Simulation summary

Formula  Space group  lab value  Method  Result
O4 S1 Si1 Y2  Pbcm  -  r²SCAN  formation energy from the elements -3.3 eV atom⁻¹
Br1 Cd1 Li1 S1  P3m1  -  r2SCAN+SOC  valence-band spin splitting Δ_v 0.00 meV; spin splitting of the conduction band 0.00 meV
B1 In2 O12 P3  P63/m  a = 8.17, c = 7.737 Å (293 K, diffraction)  SCAN  lattice parameter a 8.183 Å; unit cell dimension c 7.776 Å
Mg4Se3S  R3m  -  r2SCAN+rVV10  total magnetic moment per atom 0.0 μB/atom
strontium magnesium tetrafluoride  I41/a  -  r²SCAN  principal component of the electric field gradient at the strontium site -1.56 ×10²¹ V/m²; strontium electric field gradient (EFG) asymmetry parameter 0.00; magnitude of C_Q(Sr) 11.5 MHz; highest zero-field quadrupole resonance frequency of the Sr nuclei 1.92 MHz; principal component of the electric field gradient at the magnesium site 0.97 ×10²¹ V/m²; magnesium electric field gradient (EFG) asymmetry parameter 0.00
Co3 Ni1  P-6m2  -  r2SCAN+rVV10  density of states N(E) averaged over approximately E_F ± 0.4 eV 0.789 states/eV per atom; spin polarisation near the Fermi level -66.55 %; largest single-site spin moment (m_max) 1.880 μ_B
Ba1 N7 Si4 Y1  P63mc  -  r²SCAN  r.m.s. amplitude of thermal vibration of N along the c-axis at T = 298 K 0.065 Å; rms displacement of N perpendicular to c at 298 K 0.068 Å
AlB2-type niobium diboride  P6/mmm  band gap 0 eV (a metal, no gap)  GW (G₀W₀@PBE)  calculated band-gap energy 0.0 eV
MgOsF6  R-3  -  r²SCAN  density-of-states mass of conduction electrons 12 m₀; N_c at 300 K 9.9e+20 cm^-3; E(next same-spin CB) − E(lowest CB) 0.00 eV; energy separation to the opposite-spin conduction band minimum 2.16 eV; hole mass 14 m₀; m_dh* 7.4 m₀
Ag1 La5 O7 S5 Ti2  Pnma  band gap 2.2 eV  r2SCAN+SOC  r2SCAN E_g w/ SOC 1.89 eV
Cs2 Fe2 O9 P2  P-1  -  r2SCAN+U  principal component of the electric field gradient at the cesium site 6.48 ×10²¹ V/m²; cesium electric field gradient (EFG) asymmetry parameter 0.49; magnitude of C_Q(Cs) 0.537 MHz; highest zero-field quadrupole resonance frequency of the Cs nuclei 0.112 MHz; principal component of the electric field gradient at the iron site -5.18 ×10²¹ V/m²; iron electric field gradient (EFG) asymmetry parameter 0.21
SrPbTe2  P-31m  -  r²SCAN  incompressibility 38 GPa